Ta2PtNiCu2Al2 [P-4m2] | BEEF-vdW | heat of formation: -0.31 eV/atom
Pd₃C₂ [#166] | r2SCAN | heat of formation: 0.27 eV/atom
GdScS3 [Pnma] | rev-vdW-DF2 | heat of formation: -2.14 eV/atom
WNi₂Au [#123] | r2SCAN+rVV10 | heat of formation: 0.07 eV/atom
Zr₂Ti₃Ir [#166] | SCAN+rVV10 | heat of formation: -0.56 eV/atom
CaIr₂Zn₉ [#141] | r2SCAN | heat of formation: -0.29 eV/atom
RhGe [Pnma] | vdW-DF2 | heat of formation: -0.37 eV/atom; vs lab value: formation enthalpy -113.8 kJ/mol (direct synthesis calorimetry)
Y₂WO₆ [#19] | r2SCAN | heat of formation: -3.31 eV/atom; vs lab value: Y2WO6 (P2/c): formation enthalpy -2929 kJ/mol
In₂Ga₂N₃As [#6] | r2SCAN+SOC | heat of formation: -0.11 eV/atom
Co₃B₂ [#74] | r2SCAN (remark: doubtful: it includes the strain energy of another functional's geometry) | heat of formation: 0.08 eV/atom
Ba₃In₂PaO₉ [#164] | r2SCAN | heat of formation: -2.76 eV/atom
NbSi₄C₅ [#156] | HSE06 | heat of formation: -0.10 eV/atom
Li₂Cu₃Ge [#166] | r2SCAN | heat of formation: -0.17 eV/atom
MnPd₀.₂₅Ni₀.₇₅ [#123], random solid solution | r2SCAN | heat of formation: -0.31 eV/atom
Rh₄CoAl₅ [#123] | PBEsol | heat of formation: -1.00 eV/atom
B₂Al₂NAs₂P [#1] | r2SCAN | heat of formation: -0.36 eV/atom
cubic YOH [F-43m] | LDA | heat of formation: -2.56 eV/atom
Hf₂Nb₃Pt [#166] | PET-OMAD-S (machine-learned potential) | heat of formation: -0.32 eV/atom
BaSrMg₂Zn₂P₄ [#11] | r2SCAN+rVV10 | heat of formation: -0.95 eV/atom
Li₂YSc₃S₆ [#12] | r2SCAN | heat of formation: -2.10 eV/atom
Ta₂Si₂O₈(SO₄) [#9] | r2SCAN | heat of formation: -2.65 eV/atom
LaB₄ [#127] | MS2 | heat of formation: -0.58 eV/atom
ZrSb [#63] | r2SCAN | heat of formation: -0.81 eV/atom
WOF₄ [#2] | BEEF-vdW | heat of formation: -2.68 eV/atom; vs lab value: WOF4 (monoclinic, C2/m): formation enthalpy -1445 kJ/mol